Simulation summary

1. PbSn2Se2Te (space group No. 156): HSE volume 29.8 Å³ per atom
2. VCr2Ir3 (space group No. 65): r²SCAN volume 13.6 Å³ per atom
3. IrPS (space group No. 198): r²SCAN+rVV10 volume 15.1 Å³ per atom
4. CuMgSi2O6 (space group C2/c): r²SCAN volume 10.3 Å³ per atom
5. TaPt2Cu (space group P4/mmm): mBEEF volume 14.4 Å³ per atom
6. CaRhAlSi2 (space group No. 119): r²SCAN volume 16.9 Å³ per atom
7. Ca2HfZrSbP3 (space group Pm), -1% biaxial strain in the (001) plane: r²SCAN volume 22.5 Å³ per atom
8. Ir2MnGa (space group Fm-3m): r²SCAN volume 13.9 Å³ per atom
9. V3Te3I (space group No. 156): r²SCAN+D4 volume 26.1 Å³ per atom
10. Ge2AsTe2 (space group No. 160): rev-vdW-DF2 volume 26.3 Å³ per atom
11. SrMoF5 (space group C2/c): r²SCAN+U volume 15.5 Å³ per atom
12. Y2WMo (space group No. 99): GGA-PBEsol volume 22.2 Å³ per atom
13. IrTe2Cl (space group No. 160): r²SCAN+rVV10 volume 27.9 Å³ per atom
14. La3Zn2 (space group No. 139): r²SCAN volume 28.8 Å³ per atom
15. α-MnTe: r²SCAN volume 24.5 Å³ per atom [lab value: volume = 25.25 Å³/atom (diffraction)]
16. PtCo3Al4 (space group No. 123), +1.5% uniaxial deformation along [110]: r²SCAN volume 12.1 Å³ per atom
17. Rh3TlSnS2 (space group No. 166): r²SCAN volume 18.2 Å³ per atom
18. V2Co2Pt (space group No. 127): r²SCAN volume 12.2 Å³ per atom
19. PdPt4Zn5 (space group P4/mmm): r²SCAN volume 14.1 Å³ per atom
20. C7H5N (space group C2/c): r²SCAN+rVV10 volume 9.9 Å³ per atom [lab value: volume = 10.70 Å³/atom (193 K, diffraction)]
21. ZrTa2SiC4 (space group No. 160): PET-OMat-S (machine-learned potential) volume 11.1 Å³ per atom
22. ScGaCl6 (space group No. 5): rev-vdW-DF2 volume 24.4 Å³ per atom
23. ScIn2Al2N5 (space group R3m), R3m order with 40% unlike pairs: r²SCAN volume 13.3 Å³ per atom
24. KMgInAs2 (space group No. 12): r²SCAN+rVV10 volume 29.3 Å³ per atom
25. BaIn2Ga2 (space group I4/mmm), +2.4% biaxial strain in the (110) plane: OFR2 volume 25.9 Å³ per atom
26. Rb2KInBr4 (space group No. 10): rMS-RPBEl volume 44.0 Å³ per atom
27. Ca2VO4 (space group No. 139): TM volume 12.0 Å³ per atom
28. Mg3RhCu2 (space group No. 164): r²SCAN volume 15.0 Å³ per atom
29. ZnY2Pd3 (space group No. 123), ε_biax = +2% in the (001) plane: DFT-LDA volume 18.2 Å³ per atom
30. Ca3Ga2Ge2 (space group No. 12): r²SCAN volume 24.1 Å³ per atom
31. Y2Zn2Se5 (space group No. 139): r²SCAN+rVV10 volume 26.0 Å³ per atom
32. MgNb2Ti (space group P4/mmm): r²SCAN volume 18.4 Å³ per atom